## NdEuCuS3 (Pnma, Z = 4, X-ray powder diffraction)
Measured results
volume of the conventional unit cell: 512.6 Å³

## AgC5O4N2H6Cl (P-1, Z = 2, 113 K, diffraction)
Measured results
volume of the conventional unit cell: 424.4 Å³

## UMn2 (Fd-3m, 24 atoms per cell, diffraction)
Measured results
volume of the conventional unit cell: 365.5 Å³

## EuAuBi (P63mc, 6 atoms per cell)
Measured results
volume of the conventional unit cell: 165.4 Å³

## Sb2O3 (Pccn, 20 atoms per cell, diffraction)
Measured results
volume of the conventional unit cell: 331.3 Å³

## SnO2 (cassiterite, P42/mnm, Z = 2)
Measured results
volume of the conventional unit cell: 71.15 Å³

## CuH3C3N2 (P21/c, Z = 4, 120 K, diffraction)
Measured results
volume of the conventional unit cell: 479.4 Å³

## K2PtCl6 (Fm-3m, Z = 4, 120 K, diffraction)
Measured results
volume of the conventional unit cell: 910.2 Å³